Computed values

HfNbO₄ (space group I4₁md); r²SCAN; heat capacity at constant volume (50 K) 19.8 J/(mol K); heat capacity at constant volume (100 K) 51.6 J/(mol K); heat capacity at constant volume (200 K) 96.0 J/(mol K); heat capacity at constant volume (298 K) 118.2 J/(mol K); heat capacity at constant volume (600 K) 139.8 J/(mol K); heat capacity at constant volume (1000 K) 145.8 J/(mol K)
alpha-SrSiO₃; r²SCAN; equilibrium volume at 300 K 15.11 Å3/atom; density ρ at T = 300 K 3.60 g/cm^3; bulk modulus K_0 in the static approximation 78 GPa; inverse compressibility at 0 K 76 GPa; inverse compressibility at 300 K 74 GPa; isobaric heat capacity at 300 K 88.5 J/(mol K) [experiment: volume 14.92 Å³/atom (293 K, diffraction), density 3.65 g/cm³ (monoclinic), heat capacity 88.5 J/(mol K) (298 K); SrSiO3 (Pm-3m): bulk modulus 211 GPa (diamond-anvil cell P-V data)]
Hf₆RuZn (space group I4/mmm); r²SCAN; energy above the convex hull 72 meV per atom; cohesive energy of the solid 5.96 eV atom⁻¹; density of states at the Fermi level 0.68 per eV per atom; bare linear specific-heat coefficient γ_b 12.88 mJ/(mol K²); ρ 13.02 g/cm^3; energy of formation including the spin-orbit interaction -0.225 eV atom⁻¹
TaNi2Pt (space group Cmcm); r²SCAN; energy above the convex hull 25 meV per atom; cohesive energy of the solid 6.25 eV atom⁻¹; density of states at the Fermi level 0.49 per eV per atom; bare linear specific-heat coefficient γ_b 4.60 mJ/(mol K²); ρ 15.45 g/cm^3; energy of formation including the spin-orbit interaction -0.514 eV atom⁻¹
MoSeS (space group Pnma); harmonic phonons in HSE06+D3 (as a correction to r2SCAN+rVV10's) (remark: relaxed again to a volume 9% smaller than its try's); ω_upper/ω_lower of the lowest phonon gap (HSE06, 1 if none) 1.09; ZPE (HSE06) 49.6 meV per atom; HSE06 vibrational entropy S_vib at 298 K 69.6 J/(mol K); HSE06 harmonic constant-volume heat capacity C_V at 298 K 64.2 J/(mol K)
CaFe₂SiP (space group I4mm); PBEsol+DMFT; coefficient of the T-linear term in the electronic heat capacity 13.740 mJ/(mol K²)
Ni₇Si (space group Fm3̄m), -1.2% strain applied along the [111] axis; PBEsol+DMFT; coefficient of the T-linear term in the electronic heat capacity 64.848 mJ/(mol K²)
W₅Rh₆Pt (space group Immm); r²SCAN; energy above the convex hull 66 meV per atom; cohesive energy of the solid 6.69 eV atom⁻¹; density of states at the Fermi level 0.54 per eV per atom; bare linear specific-heat coefficient γ_b 15.2 mJ/(mol K²); ρ 16.42 g/cm^3; energy of formation including the spin-orbit interaction -0.164 eV atom⁻¹
AuSnTe (space group P2₁3); r2SCAN+rVV10; energy above the convex hull 0.0 meV per atom; cohesive energy of the solid 3.46 eV atom⁻¹; density of states at the Fermi level 0.36 per eV per atom; bare linear specific-heat coefficient γ_b 2.52 mJ/(mol K²); ρ 9.50 g/cm^3; energy of formation including the spin-orbit interaction -0.199 eV atom⁻¹
RhAuGe₂ (space group R3̄m); r²SCAN; energy above the convex hull 141 meV per atom; cohesive energy of the solid 4.30 eV atom⁻¹; density of states at the Fermi level 0.58 per eV per atom; bare linear specific-heat coefficient γ_b 5.48 mJ/(mol K²); ρ 10.69 g/cm^3; energy of formation including the spin-orbit interaction -0.146 eV atom⁻¹
YFeC₂ (space group Cc); PBEsol+DMFT; coefficient of the T-linear term in the electronic heat capacity 9.596 mJ/(mol K²)
FeNi₈ (space group I4/mmm); r²SCAN; heat capacity at constant volume (50 K) 27.9 J/(mol K); heat capacity at constant volume (100 K) 109.8 J/(mol K); heat capacity at constant volume (200 K) 183.6 J/(mol K); heat capacity at constant volume (298 K) 204.3 J/(mol K); heat capacity at constant volume (600 K) 219.6 J/(mol K); heat capacity at constant volume (1000 K) 222.3 J/(mol K)
Ba₂Sr₂Ga₃ (space group C2/m); r²SCAN; energy above the convex hull 96 meV per atom; cohesive energy of the solid 2.65 eV atom⁻¹; density of states at the Fermi level 0.69 per eV per atom; bare linear specific-heat coefficient γ_b 11.34 mJ/(mol K²); ρ 4.27 g/cm^3
ScNiZn₂ (space group F4̄3m); r²SCAN; energy above the convex hull 89 meV per atom; cohesive energy of the solid 3.23 eV atom⁻¹; density of states at the Fermi level 0.58 per eV per atom; bare linear specific-heat coefficient γ_b 5.44 mJ/(mol K²); ρ 6.73 g/cm^3
LaCe₃Th₂P₆ (space group C2/m); r2SCAN+rVV10; energy above the convex hull 2 meV per atom; cohesive energy of the solid 6.04 eV atom⁻¹; density of states at the Fermi level 0.51 per eV per atom; bare linear specific-heat coefficient γ_b 14.4 mJ/(mol K²); ρ 6.47 g/cm^3; energy of formation including the spin-orbit interaction -1.772 eV atom⁻¹
SrPdCuSbAs (space group P4/nmm); r²SCAN; energy above the convex hull 45 meV per atom; cohesive energy of the solid 3.73 eV atom⁻¹; density of states at the Fermi level 0.28 per eV per atom; bare linear specific-heat coefficient γ_b 3.30 mJ/(mol K²); ρ 7.08 g/cm^3; energy of formation including the spin-orbit interaction -0.692 eV atom⁻¹
Cu₃TeS₃Cl (space group R3m); r²SCAN; phonon contribution to the entropy (T = 50 K) 44.8 J/(mol K); phonon contribution to the entropy (T = 100 K) 112.0 J/(mol K); phonon contribution to the entropy (T = 200 K) 216.8 J/(mol K); phonon contribution to the entropy (T = 298 K) 288.0 J/(mol K); phonon contribution to the entropy (T = 600 K) 422.4 J/(mol K); phonon contribution to the entropy (T = 1000 K) 523.2 J/(mol K)
Pt₅Cu₂Ni (space group R3̄m); PBEsol+DMFT; coefficient of the T-linear term in the electronic heat capacity 27.792 mJ/(mol K²)
Sc₆Cu₅Ge (space group Immm); r²SCAN; energy above the convex hull 37 meV per atom; cohesive energy of the solid 4.33 eV atom⁻¹; density of states at the Fermi level 0.62 per eV per atom; bare linear specific-heat coefficient γ_b 17.4 mJ/(mol K²); ρ 5.30 g/cm^3
Rb₂AuBi (space group Cmcm); r2SCAN+rVV10; phonon contribution to the entropy (T = 50 K) 66.8 J/(mol K); phonon contribution to the entropy (T = 100 K) 124.8 J/(mol K); phonon contribution to the entropy (T = 200 K) 190.4 J/(mol K); phonon contribution to the entropy (T = 298 K) 229.6 J/(mol K); phonon contribution to the entropy (T = 600 K) 299.2 J/(mol K); phonon contribution to the entropy (T = 1000 K) 350.0 J/(mol K)
Ba₃Sc₂O₆ (space group I4/mmm); r²SCAN; phonon contribution to the entropy (T = 50 K) 25 J/(mol K); phonon contribution to the entropy (T = 100 K) 86 J/(mol K); phonon contribution to the entropy (T = 200 K) 198 J/(mol K); phonon contribution to the entropy (T = 298 K) 285 J/(mol K); phonon contribution to the entropy (T = 600 K) 460 J/(mol K); phonon contribution to the entropy (T = 1000 K) 595 J/(mol K)
Mg4PtAu (space group P4/mmm); r²SCAN; energy above the convex hull 73 meV per atom; cohesive energy of the solid 3.21 eV atom⁻¹; density of states at the Fermi level 0.35 per eV per atom; bare linear specific-heat coefficient γ_b 4.92 mJ/(mol K²); ρ 6.46 g/cm^3; energy of formation including the spin-orbit interaction -0.549 eV atom⁻¹
MgRh₄Al₃ (space group Cmmm); PBEsol+DMFT; coefficient of the T-linear term in the electronic heat capacity 3.400 mJ/(mol K²)
AgTa₂Te₄ (space group Pm); r2SCAN+rVV10, harmonic; first phonon band gap edge ratio from r2SCAN (upper/lower, 1 when there is no gap) 1; phonon zero-point energy computed with the r2SCAN functional 22.3 meV per atom; S_vib(298 K, r2SCAN) 295.4 J/(mol K)